## rhombohedral AlB3C3 (space group R-3c)
HSE06 results
calculated minimum direct energy gap: 1.83 eV

## B-type gadolinia
HSE06 results
calculated minimum direct energy gap: 5.29 eV
expt.: optical gap = 5.1 eV (roughly, at an unstated temperature, by electron energy-loss spectroscopy, on a thinned polycrystal)